First-principles data

r2SCAN+rVV10 predicts that C20H25NO4 in P1 has a splitting of the top two valence bands of 0.14 eV.
r²SCAN predicts that benitoite-type BaSi4O9 (remark: signs depend on the cell's orientation) has a linear EO (Pockels) coefficient r22 of -1.10 pm/V.
r²SCAN predicts that niobium(IV) carbide (NbC) in P6_3/mmc has an absorptive part of the interband relative permittivity at 3 eV of 13 and an absorptive part of the interband relative permittivity at 5 eV of 14.
r2SCAN+U predicts that BaMgVF6 in P-31c has a magnetization M of 0.33 μ_B/atom.
r2SCAN+rVV10 predicts that PbTl2KCl5 in Cmc2_1 has a calculated spin-orbit-corrected direct band-gap energy of 2.80 eV.
r²SCAN gives Na8VAs4 in Fd-3m an avg. Bader vol. (Na) of 11.2 Å³, an avg. Bader vol. (V) of 12.7 Å³ and an avg. Bader vol. (As) of 53.5 Å³.
r2SCAN+rVV10 predicts that Y3ErTl4S8 in R-3m (remark: 4f levels left out) has an E above hull of 0.0 meV atom⁻¹, a ρ of 6.11 g cm⁻³ and a formation enthalpy with spin-orbit coupling of -1.705 eV per atom.
r²SCAN predicts that Mg3InSn2 in Cmmm has a R at λ = 450 nm of 74 %, a R at λ = 550 nm of 81 %, a R at λ = 633 nm of 73 % and a R at λ = 650 nm of 69 %.
r²SCAN gives open-framework silicon (Si24) (remark: without LO-TO splitting) a maximum zone-center phonon frequency (no LO-TO splitting) of 524 cm-1. In the lab, Si (diamond cubic, Fd-3m) shows a highest zone-centre phonon of 520 cm⁻¹ (single crystal, micro-Raman).
r²SCAN predicts that InLa2Si in Amm2 has a calculated energy gap of 0.00 eV.
PET-OMAD-S (machine-learned potential) gives In4MgAgLa in P4/mmm a lowest zone-centre optic mode frequency (negative when imaginary) of 50.96 cm-1.
LDA+U predicts that K2NaVO8 in I-42m has a V/N of 12.1 A^3/atom.
r2SCAN+U+rVV10 predicts that Cu2YbCa2O4Br2 in I4/mmm has a distance between the nearest copper and oxygen atoms of 1.94 Å, a distance between the nearest ytterbium and oxygen atoms of 2.45 Å, a distance between the nearest calcium and oxygen atoms of 2.50 Å and a distance between the nearest copper and bromine atoms of 2.97 Å.
r²SCAN predicts that IrErGe in Pnma has a distance between the nearest iridium and germanium atoms of 2.53 Å and a distance between the nearest erbium and germanium atoms of 2.94 Å.
HSE gives the (110) surface of LaP2 in Cc (ending in half a plane of P over P and LaP, from the bulk band edges) an E_vac − E_VBM of 4.55 eV.
r2SCAN-L predicts that a neutral vacant Pt site (Va_Pt) in PdPt2 in I4/mmm (27-atom host supercell) has an average DOS within approximately ±0.4 eV of the Fermi level of 1.508 states/eV per atom.